{"formula": "MgCu2-type HoAl2", "xc": "phonons alone in r2SCAN, at 300 K", "mean free path of conduction electrons at 300 K with the r2SCAN meta-GGA [nm]": 6.3}
{"formula": "alpha-quartz BeF2", "xc": "DFT-PBEsol", "Voigt–Reuss–Hill shear modulus [GPa]": 21.41, "isotropic Young's modulus in the Voigt–Reuss–Hill (VRH) scheme [GPa]": 46.12, "C11 [GPa]": 43.22, "C12 [GPa]": 5.59, "C13 [GPa]": 3.65}
{"formula": "α-CuGaO2", "case": "5 GPa", "xc": "vdW-DF-cx", "lowest q = 0 optical phonon frequency ν_opt (minus sign if imaginary) [cm^-1]": 113.1}
{"formula": "tetragonal NaFeAs (sodium iron arsenide)", "sg": "P4/nmm, tetragonal", "xc": "DFT (r2SCAN)", "maximum local magnetic moment [Bohr magnetons]": 2.96, "volume magnetization μ0M [T]": 0.00, "experimental value": "ordered moment 0.1 μB (for Fe, roughly, in the orthorhombic phase that forms on cooling)"}